formula; space group; system; theory; result; measured
Co3(P2O7)2; P-1; -; r2SCAN+U shifted to the HSE06 gap; "refractive index at 589 nm (at 36° from c) 1.62; refractive index at 589 nm (at 50° from b) 1.85; refractive index at 589 nm (at 50° from a) 2.67"; -
LaZn4Si3; P4/mmm; -; r²SCAN; resistivity times mean free path along worst axis 47.7 ×10⁻¹⁶ Ω m²; -
C30H22N2O2S4; P-1; -; r2SCAN+rVV10; "mean Bader charge (C) 0.09 e; mean Bader charge (H) 0.05 e; mean Bader charge (O) -1.20 e; mean Bader charge (N) -1.29 e; mean Bader charge (S) 0.26 e"; -
Sn2Bi2Po5; P-3m1; -; r2SCAN+rVV10; states at the Fermi level 0.002 per eV per atom; -
AgIn2S3Cl; R-3m; -; r²SCAN; "mean Bader charge (Ag) 0.46 e; mean Bader charge (In) 1.47 e; mean Bader charge (S) -0.91 e; mean Bader charge (Cl) -0.68 e"; -
KSi; I41/acd; -; r²SCAN; "electron Frohlich coupling 1.07; electron polaron binding 21 meV; electron polaron mass 0.47 m_e; hole Frohlich coupling 1.66; hole polaron binding 34 meV; hole polaron mass 1.2 m_e"; -
CrMnIr2 (001); P4/mmm; terminated by CrMn over 2 Ir; r²SCAN; work function 4.31 eV; -
Sr2MgReN4; P21/m; -; r²SCAN; resistivity times mean free path along worst axis 558 ×10⁻¹⁶ Ω m²; -
BaCuSn3; I4mm; -; AM05; lowest optical phonon at the zone centre (negative if imaginary) 64.09 cm⁻¹; -
perovskite YRuO3; -; -; r²SCAN; bulk modulus 204 GPa; -
ThCr2Si2-type LaNi2As2; -; -1.5% equibiaxial strain in (001); PBEsol+DMFT; "largest lasting moment of a d shell in the paramagnet 0.050 μB; largest instantaneous moment of a d shell 0.981 μB; mass enhancement of the quasiparticles 1.195"; -
RbAgCrO4; P31c; -; r²SCAN; "energy above hull 24 meV/atom; cohesive energy 4.28 eV/atom; density 4.01 g/cm³"; -
Ga2Al2AsSb3; Pm; Ge_Ga defect (site 4 of 4), 1/8 substitution; HSE06; "theoretical widest gap near the Fermi level 0.545 eV; theoretical gap between filled and empty levels 0.000 eV"; -
ZrMoCr4; F-43m; -; r²SCAN; "interband ε2 (3 eV) 24; interband ε2 (5 eV) 13"; -
CdNbNi2; P4/mmm; fixed CdNbPt2 cell; BEEF-vdW; lowest optical phonon at the zone centre (negative if imaginary) 53.03 cm⁻¹; -
MgNb2O6; Pbcn; -; HSEsol; formation energy -2.90 eV/atom; formation enthalpy = -2576 kJ/mol (powder, DSC heat of reaction of MgO with Nb2O5)